[r²SCAN] MgF2 (I41/amd): density = 2.88 g/cm³, energy above competing phases = 41 meV/atom, cohesive energy = 4.95 eV/atom [lab value: MgF2 (P42/mnm): density 3.18 g/cm³ (Irtran 1), cohesive energy 352 kcal/mol]
[r²SCAN] KFeO2 (Pna21): net moment = 0.0 μB per atom
[r²SCAN] Sc2HfAu4Al2 (Amm2), no spin: energy of formation = -0.8 eV per atom
[r²SCAN] Sr2NiH5 (I4mm): energy of formation = -0.5 eV per atom
[r²SCAN] PbBiO2F (Pm): calculated band gap = 2.7 eV
[r²SCAN] AlHfF7 (Cmme): electronic permittivity by r2SCAN = 2.31
[r2SCAN+U] calcite LuBO3 (R-3c): volume = 11 Å³ per atom [lab value: volume 11.31 Å³/atom (diffraction)]
[PET-OMat-S (machine-learned potential)] rock-salt BaSe (Fm-3m), -2% uniaxial strain along [111]: mean lattice thermal conductivity at 300 K = 6.790 W/(m K), lattice thermal conductivity across the c axis at 300 K = 6.747 W/(m K), lattice thermal conductivity along the c axis at 300 K = 6.878 W/(m K), mean lattice thermal conductivity at 300 K with a single isotope of each element = 6.932 W/(m K)
[r2SCAN+rVV10] SeO2 (Ama2): density = 4.41 g/cm³, energy above competing phases = 7 meV/atom, cohesive energy = 3.55 eV/atom [lab value: SeO2 (downeyite, P42/mbc): density 4.161 g/cm³ (X-ray)]
[HSE06@PBE] Ta3NbN4O4 (Cm), -1% biaxial strain in the (100) plane: calculated smallest direct gap = 3.663 eV
[PBE] CaS (Fm-3m), on the lattice of SrS: hole mass (harmonic mean over directions) = 0.551 m_e
[r²SCAN] BaAcScHfO6 (P1): density = 7.98 g/cm³, cohesive energy = 7.02 eV/atom